Computed values

Formula & Space group & Theory & Volume per atom [Å3/atom] & lab value \\
\hline
Te$_{6}$O$_{11}$Br$_{2}$ & Cmcm, #63 & r²SCAN+rVV10 & 16.6 & volume = 16.93 Å³/atom (diffraction) \\